With HSE06 hybrid DFT, we obtain for rubidium hydroxide (RbOH) in Cmc2₁ a calculated least direct gap of 5.32 eV and a calculated band gap with spin-orbit coupling of 5.32 eV. Calculations on PtBaAsO₆ in P312 with HSE06 hybrid DFT yield a calculated least direct gap of 0.97 eV. Calculations on Cu9CoO5 in P2/c with HSE06 hybrid DFT yield a calculated least direct gap of 1.67 eV. With HSE06 hybrid DFT, we obtain for elemental selenium (Se) in R3̄ a calculated least direct gap of 2.25 eV. As measured, Se (P3221) has a smallest direct gap of 1.95 eV (at an unstated temperature).